DFT results

hexagonal Ga3 Pt1 Rh2 Sc3 in P6̄2m, No. 189 by DFT-r2SCAN -> nearest-neighbour bond length d(Pt–Ga) 2.59 Å, nearest-neighbour bond length d(Rh–Ga) 2.62 Å, nearest-neighbour bond length d(Sc–Rh) 2.78 Å
trigonal Cl6 K1 Na1 Pa1 in P3̄1c, No. 163 by r2SCAN+rVV10 -> K-site V_zz 0.17 ×10²¹ V/m², K quadrupolar asymmetry parameter η_Q 0.00, abs(C_Q) for K 0.247 MHz, maximum potassium nuclear quadrupole resonance (NQR) frequency 0.124 MHz, Na-site V_zz 0.091 ×10²¹ V/m², Na quadrupolar asymmetry parameter η_Q 0.00
orthorhombic La3 Nb1 O7 in Cmcm, No. 63, v_O, site 16h at 0.12 0.31 0.53 by r2SCAN with HSE06 band edges (remark: further charges may be stable; The perfect crystal gains by a distortion that a defect or a carrier set off in another calculation, so it is probably unstable at 0 K, and these numbers are for the undistorted form) -> zero-phonon line energy E_ZPL for capture of a hole by the defect with charge +1 3.63 eV, relaxation energy for hole capture in charge state +1 0.71 eV, ⟨ħω⟩ (h⁺ capture, initial q = +1) 79 meV, lower bound on the electron–phonon coupling strength (Huang–Rhys S) for hole capture at defect charge +1 8.9, classical hole capture barrier from the configuration coordinate diagram (initial charge +1) 3.04 eV, peak emission energy E_em for hole capture at charge +1 (if radiative) 2.93 eV
monoclinic Nb2 Pt1 Te6 in C2/m, No. 12, Mo_Nb, 1 in 10 by MACE-MPA-0 (machine-learned potential) (remark: doubtful: it includes the strain energy of another functional's geometry) -> substitution energy E_sub 1.02 eV
hexagonal N2 Sb1 Sc3 in P6₃/mmc, No. 194 by DFT-r2SCAN -> ρλ along the worst axis 22.4 ×10⁻¹⁶ Ω m²
Y5MgAg4 in P4/mmm by DFT-r2SCAN -> electron-phonon coupling parameter λ_ep 0.39, partial λ of the lowest three phonon branches relative to λ_tot 23 %, T_c 0.14 K, anisotropic T_c 0.16 K, superconducting transition temperature from the McMillan formula 0.17 K, Allen-Dynes superconducting critical temperature 0.17 K
tetragonal Au4 Ba2 Bi1 Zn3 in P4̄m2, No. 115 by DFT-r2SCAN -> L* 84, a* (CIELAB colour) 0.00, b* value 0.00, C* value in CIELAB color space 0.00
Mn3Pd4In in I4/mmm, at 2 GPa by PET-OMat-S (machine-learned potential) (remark: not the ground state) -> cell volume per atom 15.5 Å³ per atom
parawollastonite (CaSiO₃) in P2₁/c, No. 14 by DFT-r2SCAN -> elastic stiffness C11 191 GPa, elastic stiffness C12 56.3 GPa, elastic stiffness C13 56.0 GPa, elastic stiffness C22 208 GPa, elastic stiffness C23 71.6 GPa, elastic stiffness C33 167 GPa
monoclinic Co1 Fe5 in C2/m, No. 12 by r2SCAN + spin-orbit coupling -> Co orbital moment for magnetization along the b axis 0.063 μB
Tl4OTe in P21/m by r2SCAN+rVV10 -> reflectance at 450 nm 43 %, reflectance at 550 nm 43 %, reflectance at 633 nm 39 %, reflectance at 650 nm 39 %
monoclinic Fe3 Ni4 V2 in C2/m, No. 12 by DFT-r2SCAN -> elastic stiffness C46 6.0 GPa
rutile GeO2 in P42/mnm, Ga on Ge's site by DFT-HSE06 (remark: shallow levels aren't counted) -> most positive stable net charge 0 e, min. stable charge state -1 e
hexagonal Ca1 Cu3 Zn2 in P6/mmm, No. 191 by DFT-r2SCAN -> ρλ along the worst axis 12.5 ×10⁻¹⁶ Ω m²
monoclinic Ce2 Cs3 S6 Sn1 in C2/m, No. 12 by r2SCAN+rVV10 -> ⟨V_Bader⟩(Cs) 36.6 Å3, ⟨V_Bader⟩(Ce) 19.7 Å3, ⟨V_Bader⟩(Sn) 23.6 Å3, ⟨V_Bader⟩(S) 32.3 Å3
orthorhombic Au1 Bi1 Sr1 in Cmc2₁, No. 36 by PET-MAD-S 1.6 (machine-learned potential) -> cell volume per atom 30.0 Å³ per atom; vs measured: Au1 Bi1 Sr1 (P63/mmc): volume 28.80 Å³/atom (diffraction)
monoclinic As2 Cu2 Se5 in C2/m, No. 12 by r2SCAN+rVV10 (remark: without LO-TO splitting) -> highest Γ-point phonon frequency 282 cm^-1
triclinic Ba6 F34 Mg11 in P1̄, No. 2 by DFT-r2SCAN -> ⟨V_Bader⟩(Ba) 23.1 Å3, ⟨V_Bader⟩(Mg) 4.4 Å3, ⟨V_Bader⟩(F) 14.2 Å3
tetragonal Cu1 La1 Si1 in I4̄m2, No. 119 by DFT-r2SCAN (remark: doubtful) -> ρλ along the c-axis 27.27 10⁻¹⁶ Ω m²
Ag2Ga2S3Te in C2 by revPBE0 -> min. optical phonon freq. at Γ (imag. as negative) 34.84 cm^-1
BaAg2Al5 in Immm by DFT-r2SCAN -> ε_2^inter(3 eV) 17, ε_2^inter(5 eV) 3.8
triclinic Bi4 Nb2 O11 in P1̄, No. 2 by DFT-r2SCAN -> effective mass of holes at 11° to the b-axis 2.5 m_0, effective mass of holes in a direction inclined at 16° to [11̄1] 10 m_0, effective mass of holes in a direction inclined at 27° to [101̄] 16 m_0
trigonal Bi1 Cs1 F6 Zn1 in P312, No. 149, -1.5% biaxial strain in the (10-10) plane, other dimensions held by DFT-HSE06 -> computed direct band gap 6.197 eV
tetragonal Mg2 P4 Pb1 Si1 in I4̄, No. 82 by DFT (LDA) -> K_0 67 GPa